Calculated properties

With r2SCAN+U, we obtain for Ca2NiPtO6 [C2/m] a shear modulus of 36.7 GPa, an E of 101 GPa, a Poisson's ratio (μ) of 0.38, a crystal density of 6.24 g/cm^3, a bulk modulus (K) of 138 GPa and a universal anisotropic index of 1.7. Calculations on orthorhombic LiSbO3 [#52] with DFT-r2SCAN yield a shear modulus of 71 GPa and an E of 177 GPa. Calculations on tetragonal Sc4O5 [#87] with DFT-r2SCAN yield a shear modulus of 104 GPa and an E of 259 GPa. Calculations on cubic Ba2GaTaO6 [#225] with DFT-r2SCAN yield a shear modulus of 92.8 GPa, an E of 236 GPa, a Poisson's ratio (μ) of 0.27, a crystal density of 7.88 g/cm^3, a bulk modulus (K) of 172 GPa and a universal anisotropic index of 0.58. Calculations on B2 ScPt with DFT-r2SCAN yield a shear modulus of 43.1 GPa, an E of 118 GPa, a Poisson's ratio (μ) of 0.37, a crystal density of 11.2 g/cm^3, a bulk modulus (K) of 151 GPa and a universal anisotropic index of 0.33. Calculations on rhombohedral YAgAl2 [#166] with DFT-r2SCAN yield a shear modulus of 53.2 GPa, an E of 134 GPa, a Poisson's ratio (μ) of 0.26, a crystal density of 5.34 g/cm^3, a bulk modulus (K) of 91.1 GPa and a universal anisotropic index of 0.07. Calculations on Ti7Nb8C16Bi [P-1] with DFT-PBEsol yield a shear modulus of 187 GPa and an E of 456 GPa. With DFT-r2SCAN, we obtain for tetragonal MnAl2CrN4 [#82] a shear modulus of 88 GPa and an E of 228 GPa. With r2SCAN+rVV10, we obtain for triclinic C4H14F4N2O2V [#2] a shear modulus of 15.7 GPa, an E of 40.5 GPa, a Poisson's ratio (μ) of 0.29, a crystal density of 2.04 g/cm^3, a bulk modulus (K) of 28.5 GPa and a universal anisotropic index of 1.3. With DFT-r2SCAN, we obtain for orthorhombic Zr2ZnB2 [#65] a shear modulus of 122 GPa, an E of 291 GPa, a Poisson's ratio (μ) of 0.19, a crystal density of 6.59 g/cm^3, a bulk modulus (K) of 153 GPa and a universal anisotropic index of 0.92. With DFT-r2SCAN, we obtain for Cs4ZrTiAs4 [I222] a shear modulus of 6 GPa and an E of 15 GPa. Calculations on hexagonal LaF3 [#194] with DFT-r2SCAN yield a shear modulus of 35.0 GPa, an E of 95.8 GPa, a Poisson's ratio (μ) of 0.37, a crystal density of 5.92 g/cm^3, a bulk modulus (K) of 122 GPa and a universal anisotropic index of 1.5. Experiment gives LaF3 (P-3c1) a shear modulus of 46 GPa, a Young's modulus of 120 GPa, a Poisson's ratio of 0.32 and a density of 5.94 g/cm³ (given as specific gravity). Experiment gives LaF3 (phase not stated) a bulk modulus of 160.5 GPa (high-pressure phase). With r2SCAN+U, we obtain for trigonal Na14Mn2O9 [#147] a shear modulus of 32.9 GPa, an E of 82.9 GPa, a Poisson's ratio (μ) of 0.26, a crystal density of 2.71 g/cm^3, a bulk modulus (K) of 57.5 GPa and a universal anisotropic index of 0.06. With DFT-r2SCAN, we obtain for orthorhombic NiAsS [#31] a shear modulus of 56.7 GPa, an E of 144 GPa, a Poisson's ratio (μ) of 0.27, a crystal density of 5.81 g/cm^3, a bulk modulus (K) of 104 GPa and a universal anisotropic index of 0.10. When NiAsS (gersdorffite, P213) is measured, the density is 5.964 g/cm³ (299 K, X-ray diffraction). With DFT-r2SCAN, we obtain for tetragonal Ti10MnSb5 [#97] a shear modulus of 65.4 GPa, an E of 166 GPa, a Poisson's ratio (μ) of 0.27, a crystal density of 6.55 g/cm^3, a bulk modulus (K) of 119 GPa and a universal anisotropic index of 0.39. Calculations on monoclinic Cu2ScTe3 [#12] with r2SCAN+rVV10 yield a shear modulus of 20.6 GPa, an E of 53.5 GPa, a Poisson's ratio (μ) of 0.30, a crystal density of 6.24 g/cm^3, a bulk modulus (K) of 43.2 GPa and a universal anisotropic index of 0.23. With DFT-r2SCAN, we obtain for hexagonal TbPdSb [#194] a shear modulus of 32.3 GPa, an E of 87.1 GPa, a Poisson's ratio (μ) of 0.35, a crystal density of 9.37 g/cm^3, a bulk modulus (K) of 88.2 GPa and a universal anisotropic index of 0.49. Calculations on rhombohedral Sc2C [#166] with DFT-r2SCAN yield a shear modulus of 48.5 GPa, an E of 122 GPa, a Poisson's ratio (μ) of 0.26, a crystal density of 3.18 g/cm^3, a bulk modulus (K) of 82.2 GPa and a universal anisotropic index of 1.7. Calculations on orthorhombic CaYAgSe2S [#63] with DFT-r2SCAN yield a shear modulus of 19.7 GPa, an E of 52.9 GPa, a Poisson's ratio (μ) of 0.34, a crystal density of 5.04 g/cm^3, a bulk modulus (K) of 54.8 GPa and a universal anisotropic index of 3.8. Calculations on monoclinic Cs3RbSnO4 [#14] with DFT-r2SCAN yield a shear modulus of 10 GPa and an E of 28 GPa. With DFT-r2SCAN, we obtain for orthorhombic BaAg [#62] a shear modulus of 11.3 GPa, an E of 29.3 GPa, a Poisson's ratio (μ) of 0.29, a crystal density of 5.63 g/cm^3, a bulk modulus (K) of 23.2 GPa and a universal anisotropic index of 0.17. Experiment gives it a density of 5.68 g/cm³ (FeB type, X-ray diffraction). Calculations on tetragonal Y4P3Se [#139] with DFT-r2SCAN yield a shear modulus of 63.7 GPa, an E of 155 GPa, a Poisson's ratio (μ) of 0.21, a crystal density of 4.74 g/cm^3, a bulk modulus (K) of 90.3 GPa and a universal anisotropic index of 0.49. Calculations on tetragonal Ba2Ca2P2S [#139] with r2SCAN+rVV10 yield a shear modulus of 18.4 GPa, an E of 48.5 GPa, a Poisson's ratio (μ) of 0.32, a crystal density of 3.45 g/cm^3, a bulk modulus (K) of 44.1 GPa and a universal anisotropic index of 7.3. Calculations on spinel Zr3N4 with DFT-r2SCAN yield a shear modulus of 91 GPa and an E of 239 GPa. Measurements on Zr3N4 (Pnma) find a Young's modulus of 171.5 GPa (film, mean of five paired hardness and modulus readings).